formula, symmetry, case, functional, remark, result, expt.
tetragonal Cd2STe, "P-4m2, tetragonal", (001) plane strained biaxially by -0.75%, Stillinger-Weber (force field), -, elastic strain energy 0.748 meV atom⁻¹; mean in-plane stress (negative in compression) -0.551 GPa, -
SiMo4Ge7, Pm, +0.5% biaxial strain in the (001) plane, rev-vdW-DF2, -, "near-Fermi-level density of states (DOS, window half-width ≈ 0.4 eV) 0.151 states/eV per atom; elastic strain energy 0.794 meV atom⁻¹; mean in-plane stress (negative in compression) 1.564 GPa", -
tetragonal barium palladium phosphide BaPd2P2, "I4/mmm, tetragonal", -, PET-OMAD-S (machine-learned potential), -, volume per atom 18.4 A^3/atom, -
tetragonal cesium potassium chloride Cs3K2Cl5, "P4/mmm, tetragonal", "(110) facet, 11.5 Å thick", BLYP, doubtful, calculated E_g (direct) 4.603 eV, -
A15 triniobium aluminide, "Pm-3n, cubic", (211) facet, DFT (PBE), -, work function Φ 3.91 eV, -
NaLi6NbO6, R-3m, -, r2SCAN meta-GGA, -, volume per atom 9.7 A^3/atom, -
rock-salt SrS, Fm-3m, +4.5% biaxial strain in the (111) plane, DFT (PBEsol), -, "wavenumber of the lowest-lying optical phonon at the Brillouin zone centre (negative if imaginary) 156.7 1/cm; one-third of the trace of the high-frequency dielectric tensor 4.777; average lattice thermal conductivity at 300 K 7.088 W m⁻¹ K⁻¹; lattice thermal conductivity perpendicular to the c axis at 300 K 6.793 W m⁻¹ K⁻¹; lattice thermal conductivity κ_L along c at 300 K 7.678 W m⁻¹ K⁻¹; mean phonon thermal conductivity κ_ph at 300 K, excluding phonon-isotope scattering 7.123 W m⁻¹ K⁻¹", "unstrained SrS (rock-salt, Fm-3m): electronic permittivity 4.36"
"3C-SiC:NV⁻ with one back Sn at an applied strain of (+0.8, +0.8, 0)%", -, -, VASP (PBE), -, D value 1437 MHz; C-13 Fermi contact constant A_FC at C1 55.1 MHz; carbon-13 dipolar hyperfine constant b at the C1 site 21.6 MHz, -
monoclinic hafnium tin carbide HfSnC2, "Cm, monoclinic", -, HSE06@PBE, -, calculated E_g (direct) 2.806 eV, -
hexagonal Be2Ta2B2H, "P-6m2, hexagonal", -, r2SCAN meta-GGA, -, heat of formation -0.47 eV atom⁻¹, -
chalcopyrite copper aluminum telluride, -, -, DFT (PBE), -, heat of formation -0.34 eV atom⁻¹, -
orthorhombic silver protactinium telluride AgPaTe3, "Cmcm, orthorhombic", -, HSE06 hybrid DFT, -, calculated energy gap 0.33 eV, -
monoclinic Na2KB3O6, "C2/c, monoclinic", -, "r²SCAN, harmonic", -, "r2SCAN frequency of the lowest optical mode at Γ (negative values denote imaginary frequencies) 72 1/cm; r2SCAN wavenumber of the highest optical mode at Γ excluding the non-analytical term 1565 1/cm; minimum r2SCAN phonon frequency at cell-doubling zone-boundary points (negative if imaginary) 20 1/cm; largest imaginary phonon frequency (r2SCAN, given as negative, 0 if none) 0 1/cm; highest phonon frequency calculated with r2SCAN 1570 1/cm; mode-averaged phonon frequency ω_avg from the r2SCAN meta-GGA 517 1/cm", -
monoclinic Ba2CaTaO6H, "Cm, monoclinic", -, "at 0 K, r²SCAN", -, maximum clamped Pockels coefficient r^S 8.96 pm/V; clamped n³r along the optimal direction 67.5 pm/V; maximum ratio of clamped n³r to the dielectric constant in the field direction 2.30 pm/V, -
monoclinic ZnCdGe2O6, "C2/c, monoclinic", -, "r²SCAN, averaged at 300 K", -, mean hole effective mass m_h* 4.25 mₑ, -
NiRhAl3, P3m1, -, SevenNet-l3i5 (machine-learned potential), -, wavenumber of the lowest-lying optical phonon at the Brillouin zone centre (negative if imaginary) 173.8 1/cm, -
monoclinic MnCoO4H, "P2/m, monoclinic", -, DFT (PBE), -, ρ 5.32 g/cc; E_compound − E_competing phases 42 meV atom⁻¹; cohesive energy (E_coh) 4.66 eV atom⁻¹, -
tetragonal rubidium copper rhodium bromide Rb2CuRhBr6, "I4/m, tetragonal", -, r²SCAN+rVV10, -, E_compound − E_competing phases 28 meV atom⁻¹, -
tetragonal thorium nitride iodide, "P4/nmm, tetragonal", -, r²SCAN+D4, -, heat of formation -2.07 eV atom⁻¹, -
tetragonal thallium scandium telluride TlScTe2, "P4/mmm, tetragonal", -, DFT (PBEsol), without LO-TO splitting, highest phonon wavenumber at q = 0 (without LO–TO splitting) 105 1/cm, -
cubic intermetallic Li2CuIn, "F-43m, cubic", -, r2SCAN meta-GGA, -, heat of formation -0.24 eV atom⁻¹, -
orthorhombic sodium barium iridium arsenide NaBaIr4As4, "Cmmm, orthorhombic", -, "r²SCAN+rVV10, from the Fermi surface", -, mean intraband plasma frequency 3.26 eV, -
rhombohedral Al2PAs, "R-3m, rhombohedral", -, r2SCAN meta-GGA, -, "near-Fermi-level density of states (DOS, window half-width ≈ 0.2 eV) 0.287 states/eV per atom; average Fermi velocity 6.886 10⁵ m/s; polycrystalline shear modulus in the Voigt-Reuss-Hill approximation 53.58 GPa; Hill-averaged Young's modulus 136.1 GPa; elastic constant C11 170.7 GPa; elastic constant C12 63.81 GPa", -
orthorhombic zirconium pyrovanadate, "Pnnm, orthorhombic", -, r2SCAN meta-GGA, -, optical permittivity ε_opt 3.73; lowest optical phonon frequency -12 1/cm; frequency of the highest optical mode at the Γ point (LO–TO splitting included) 1052 1/cm; maximum refractive index n over all polarization directions 1.94; maximum principal value of the zirconium Born effective charge tensor 8.14 e, -
orthorhombic lead cadmium oxide PbCd2O4, "Pbam, orthorhombic", -, r2SCAN meta-GGA, -, ρ 8.78 g/cc; E_compound − E_competing phases -14 meV atom⁻¹; cohesive energy (E_coh) 3.51 eV atom⁻¹, -
cubic K2SiF6, Fm-3m, -, HSE06 hybrid DFT, -, calculated energy gap 10.14 eV, "optical gap 9.6 eV (powder, 7.3 K, exciton peak in synchrotron VUV luminescence excitation spectrum)"
BaY2S4, Cmcm, -, r²SCAN+rVV10, -, ρ 4.10 g/cc; E_compound − E_competing phases 29 meV atom⁻¹; cohesive energy (E_coh) 5.80 eV atom⁻¹, "BaY2S4 (CaFe2O4 type, Pnma): density 4.03 g/cm³ (X-ray density)"
monoclinic NaH3S2, "C2/m, monoclinic", -, r²SCAN+rVV10, -, heat of formation -0.44 eV atom⁻¹, -
trigonal InBP2, "P3m1, trigonal", lattice parameters set to GaBP2 values, DFT (PBEsol), without LO-TO splitting, highest phonon wavenumber at q = 0 (without LO–TO splitting) 797 1/cm, -
trigonal Pb2SSe, "P3m1, trigonal", -, MACE-MPA-0 (machine-learned potential), -, wavenumber of the lowest-lying optical phonon at the Brillouin zone centre (negative if imaginary) 25.83 1/cm, -
rhombohedral cesium manganese chloride CsMnCl4, "R-3, rhombohedral", transition: Curie, r²SCAN+U fit to orders, -, θ_CW (fit to energies of magnetic configurations) 292 K; spin-wave bandwidth (total-energy mapping method) 75 meV; spin-wave stiffness constant from a fit to the energies of magnetic configurations 167 meV Å², -
PdBrCl, P-1, -, rev-vdW-DF2, -, magnetic moment per atom 0.00 μB/atom, -